Computed values

According to r2SCAN+rVV10, MnCo2Se6 (C2/m) (remark: without LO-TO splitting) has an ω_max(Γ) of 294 cm-1.
At the MACE-MPA-0 (machine-learned potential) level, intermetallic Ru₂AlNi (Pmm2, #25) (remark: without LO-TO splitting) shows an ω_max(Γ) of 294 cm-1.
Experiment gives LaCuO2 (3-layer polytype, R-3m) a highest zone-centre phonon of 652 cm⁻¹ (powder, Raman). At the PET-MAD-S 1.6 (machine-learned potential) level, the lanthanum copper oxide LaCuO₂ (P6₃/mmc, #194) (remark: without LO-TO splitting) shows an ω_max(Γ) of 704 cm-1.
At the DFT (r2SCAN) level, the cobalt gallium germanide Co₂GaGe (Fm3̄m, #225) (ε_biax = +1.5% in the (001) plane) (remark: without LO-TO splitting) shows an ω_max(Γ) of 215 cm-1.